Simulation summary

[PBEsol+D3] LiAuH2 (R-3m), -1% uniaxial deformation along [11-20]: V/N = 9.4 Å3/atom
[PBE0] corundum (aluminum(III) oxide), C_Al–Mg_Al pair: (3+/2+) level relative to the valence band maximum = 0.45 eV, (2+/+) level relative to the valence band maximum = 0.95 eV, (+/0) level relative to the valence band maximum = 1.36 eV, (0/-) level relative to the valence band maximum = 5.59 eV, (-/2-) level relative to the valence band maximum = 5.85 eV
[DFT-PBEsol] PdCo2RhO6 (R3), ordered, space group R3, 50% unlike pairs: max. atomic spin moment m_s = 0.528 μB, relative energy vs. the R3 ordering with 100% heteroatomic pairs = -0.787 meV per atom
[r2SCAN+rVV10 and r2SCAN] HgZnSe2 (Pmn21): mean optical dielectric constant = 8.72
[DFT-r2SCAN] BaHfAu2Ga2 (Amm2): density of electronic states g(E) within roughly 0.4 eV on either side of the Fermi level = 0.391 states/eV per atom
[a dielectric-dependent hybrid with spin–orbit coupling] LaSc0.25Ga0.75O3/AgNbO3, strained to K0.5Ag0.5TaO3 (001) (remark: this method failed a lab check: barrier for electrons): conduction band offset ΔE_c (positive if lower in the first layer) = -3.23 eV
[DFT-r2SCAN] calcium zirconium trioxide (CaZrO3) (R3c), for T = 600 K: phonon frequency below which 50% of the heat is carried for a grain size of 100 nm = 99 cm^-1, phonon frequency below which 90% of the heat is carried for a grain size of 100 nm = 279 cm^-1
[DFT-PBEsol] Pb2Sn2HgS5 (Cm): V/N = 24.5 Å3/atom
[DFT-r2SCAN] anhydrous calcium sulfate (CaSO4) (I41/amd): electron density-of-states effective mass = 0.57 m_e, conduction band effective density of states N_c at 300 K = 1.1e+19 cm^-3, energy separation between the two lowest conduction bands = 0.64 eV, hole eff. mass = 3.8 m_e, valence-band density-of-states effective mass = 4.7 m_e, VB effective density of states at 300 K = 2.5e+20 cm^-3
[r2SCAN+rVV10] SrAgTe2Se4 (I-42m): CIELAB lightness L* = 76, a* = 0.00, b* coordinate in CIELAB colour space = 9, chroma C* = 9
[DFT-r2SCAN] CeRuSi2 (P21/m): cerium 5d density of states at the Fermi energy per eV per cerium atom = 0.41, cerium 4f density of states at the Fermi energy per eV per cerium atom = 1.20, ruthenium 4d density of states at the Fermi energy per eV per ruthenium atom = 0.28, silicon 3p density of states at the Fermi energy per eV per silicon atom = 0.15
[r2SCAN+rVV10] CuAt (I4/m): in-plane (ab) hole effective mass = 15 m_e, effective hole mass along the crystallographic c axis = 0.21 m_e
[r2SCAN with HSE06 band edges] Mg2B2O5 (P-1), interstitial B (remark: further charges may be stable): zero-phonon line (ZPL) for hole capture at q = -3 = 6.26 eV, Franck–Condon shift for hole capture at charge -3 = 2.42 eV, emission peak energy for radiative hole capture in charge state -3 = 3.84 eV, photoluminescence linewidth at 300 K for recombination of a valence-band hole with the defect in charge state -3 = 1.05 eV
[DFT-r2SCAN] GaAl(PO4)2 (C2), at 300 K: third-order force as a percentage of the second-order force for classical thermal displacements = 13
[DFT-PBEsol] RbKAlF5 (Pmmm), shear strain of +4.5% between the [010] and [100] directions: E(ε) − E(0) = 1.210 meV per atom, τ = 0.513 GPa
[r2SCAN+D3(BJ)-ATM] Zn2VO4 (Fd-3m): V/N = 10.4 Å3/atom
[r2SCAN+rVV10] SrO(100) (Fm-3m) with a KAlF4(001) (P4/mbm) overlayer: W_sep = 0.489 J m⁻², shortest interatomic distance across the interface = 2.54 angstrom, interface dipole Δ = -1.31 eV
[r2SCAN with spin–orbit coupling] YRh3Si2 (P6/mmm), holes (remark: The undoped crystal's own electrons and holes change the coefficient by 10 μV/K or more up to 10²¹ per cm³ at 300 K, up to 10²¹ at 600 K and up to 10²¹ at 900 K, and the second set's often at heavier doping and lower temperature too. Those values, of which some even have their sign reversed, hang on the overlap, and on giving electrons and holes the same relaxation time. HSE06 gives these bands no gap): thermoelectric power (TEP) at 300 K with doping of 1e+18 per cubic centimetre = -3 uV/K, thermoelectric power (TEP) at 300 K with doping of 1e+19 per cubic centimetre = -3 uV/K, thermoelectric power (TEP) at 300 K with doping of 1e+20 per cubic centimetre = -3 uV/K, thermoelectric power (TEP) at 300 K with doping of 1e+21 per cubic centimetre = 0 uV/K
[vdW-DF-C09] WTiSn2Se8 (C2/m), ε_biax = -0.5% in the (001) plane (remark: doubtful: the average over energy may be far from the value at the Fermi level itself, and can even change the other way): density of electronic states g(E) within roughly 0.4 eV on either side of the Fermi level = 0.510 states/eV per atom
[DFT-r2SCAN] a-Fe-B-Ti (24 at.% B and 20 at.% Ti, balance Fe) (remark: a learned potential made the glass): vibrational specific heat (harmonic, T = 100 K) = 0.239 J/g·K, vibrational specific heat (harmonic, T = 150 K) = 0.347 J/g·K, vibrational specific heat (harmonic, T = 200 K) = 0.414 J/g·K, vibrational specific heat (harmonic, T = 250 K) = 0.456 J/g·K, vibrational specific heat (harmonic, T = 300 K) = 0.485 J/g·K, vibrational specific heat (harmonic, T = 400 K) = 0.519 J/g·K
[r2SCAN+rVV10] 3R-niobium(IV) selenide: V/N = 22.5 Å3/atom; vs measured: volume 21.62 Å³/atom (diffraction)
[r2SCAN+rVV10 shifted to the HSE06 gap] C10H28Cl4P4Si (P-1): long-wavelength index of refraction = 1.73, high-frequency dielectric constant = 3.00, index of refraction n for 589 nm light = 1.76, static electronic birefringence = 0.042, birefringence Δn at 589 nm = 0.047, Abbe number V_d = 38
[DFT-r2SCAN] HoErCF2 (P3m1): effective mass of conduction electrons within the a–b plane = 0.46 m_e, electron effective mass along c = 0.86 m_e
[DFT-r2SCAN] LiY2GaO (P4/mmm), (211) surface plane: surface energy = 1.35 J m⁻²
[DFT-r2SCAN] SrSeO4 (Cmce): compression modulus = 59 GPa
[r2SCAN shifted to the HSE06 gap] DyYO2(CN2) (P3m1) (remark: 4f levels left out): photon energy hν at the 1 per micron onset of direct absorption = 5.96 eV, theoretical absorption onset energy minus bandgap = 0.76 eV, photon energy hν at the 10 per micron onset of direct absorption = 6.28 eV, α_direct at λ = 589 nm = 0.00 per μm, ideal PCE at 0.5 μm absorber thickness (direct transitions only) = 0.0 %
[vdW-DF2] ScIn2Al (P4/mmm): density of electronic states g(E) within roughly 0.2 eV on either side of the Fermi level = 0.528 states/eV per atom, G_VRH = 17.63 GPa, Hill-averaged Young's modulus = 46.85 GPa, single-crystal elastic constant C11 = 73.29 GPa, single-crystal elastic constant C12 = 31.11 GPa, single-crystal elastic constant C13 = 32.16 GPa
[MACE-MPA-0 (machine-learned potential)] Hf2ZrPbSe8 (P3m1) (remark: doubtful: it includes the strain energy of another functional's geometry): formation energy = -1.01 eV per atom
[r2SCAN+rVV10] La2NiSb2 (P63/mmc): compression modulus = 75 GPa
[HSE06+BSE] LuAlTa2O8 (Imm2) (remark: doubtful): ground-state direct-exciton binding energy = 0.489 eV, BSE refractive index at 589 nm = 2.243
[r2SCAN+rVV10] Sn3GeS8 (P2/m): ρ = 4.25 g/cm³, energy relative to competing phases = 42 meV per atom, crystal binding energy relative to isolated atoms = 3.70 eV per atom
[DD-r2SCANH] gamma-GaSe (R3m): theoretical maximum bandgap in the neighbourhood of the Fermi energy = 2.228 eV, theoretical E_gap (HOMO-LUMO) = 2.228 eV; vs measured: band gap 2.0 eV